compound & symmetry & case & functional & remark & result & experiment \\
\hline
triclinic calcium metaphosphate (CaP2O6) & P1 & - & r2SCAN & - & crystallographic density Dx 2.27 g/cc; atomisation energy per atom 5.52 eV/atom & CaP2O6 (tetragonal): density 2.82 g/cm³ \\
tetragonal sodium tetrathiotantalate (Na3TaS4) & I-42m & - & r²SCAN+rVV10 & - & net magnetic moment μ 0.0 μB per atom & - \\
trigonal CaZn2As2 & P-3m1 & external pressure of 4 GPa & PBE & - & calculated band gap 0.6 eV & - \\
cubic YMg2 & Fd-3m & - & r2SCAN & - & crystallographic density Dx 2.93 g/cc; E_hull (compound itself excluded from the hull) -7 meV/atom; atomisation energy per atom 2.62 eV/atom; total DOS at the Fermi energy 0.96 per eV per atom & - \\
orthorhombic potassium metaaluminate (KAlO2) & Pna2_1 & - & PBE & - & net magnetic moment μ 0.0 μB per atom & - \\
cubic elemental tantalum (Ta) & Im-3m & - & r2SCAN & - & DOS within ~0.2 eV of EF 1.264 states/eV per atom; mean carrier speed at the Fermi energy 6.124 10⁵ m/s & - \\
tetragonal BaPbF4 & P4/mmm & - & r²SCAN+rVV10 & - & crystallographic density Dx 6.38 g/cc; E_hull (compound itself excluded from the hull) 14 meV/atom; atomisation energy per atom 4.87 eV/atom & - \\
MgTaC2O5 & C2/m & - & r2SCAN & - & ε_inf 3.50 & - \\
monoclinic sodium beryllium borate fluoride (NaBe2(BO3)F2) & C2 & - & HSE06 & - & formation energy -2.9 eV/atom & - \\
rhombohedral magnesium metasilicate (MgSiO3) & R-3c & - & PET-MAD-S 1.6 (machine-learned potential) & - & elastic constant C44 46.23 GPa; VRH Poisson's ratio 0.265; longitudinal wave velocity of the polycrystalline aggregate 7.827 km/s; S-wave velocity of the polycrystalline material 4.424 km/s; Debye characteristic temperature from elastic data 669.5 K & MgSiO3 (Pbca): Poisson's ratio 0.215 (295 K, Voigt-Reuss-Hill average of measured elastic constants); MgSiO3 (enstatite, Pbca): Debye temperature 719 K; MgSiO3 (perovskite, Pnma): longitudinal speed of sound 10.94 km/s (298 K), transverse speed of sound 6.58 km/s (298 K) \\
alpha-Al2O3 & R-3c & - & r2SCAN & - & calculated band gap 7.2 eV & band gap 8.8 eV (α, 300 K) \\
zircon-type lutetium orthoarsenate & - & - & r2SCAN & doubtful & hole effective mass (harmonic mean over directions) 2.377 m_0 & - \\
trigonal TaMoC2 & P-3m1 & - & PET-OMAD-S (machine-learned potential) & - & volume 11 Å³/atom & - \\
hexagonal Cs3Ir2Br9 & P6_3/mmc & element: Cs & r²SCAN, harmonic & - & r2SCAN wavenumber of the lowest Γ-point optical phonon (negative when imaginary) 17 cm⁻¹; highest q = 0 phonon frequency from the analytic part of the r2SCAN dynamical matrix 231 cm⁻¹; r2SCAN frequency of the softest cell-doubling mode (imaginary shown as negative) 8 cm⁻¹; frequency of the most unstable phonon mode from r2SCAN (negative, or 0 if all modes are stable) 0 cm⁻¹; maximum phonon frequency (r2SCAN) 231 cm⁻¹; mode-averaged phonon frequency ω_avg from the r2SCAN meta-GGA 105 cm⁻¹ & - \\
CuBr & P63mc & on the lattice of CuCl & PBE & - & calculated minimum direct band gap 0.754 eV & unstrained CuBr (zinc blende, F-43m): band gap 3.07 eV (0 K, direct) \\
KCdSb & P4/nmm & - & PBEsol & - & lattice constant a 4.776 Å; unit cell dimension c 8.193 Å & a = 4.778, c = 8.277 Å (tetragonal, powder XRD) \\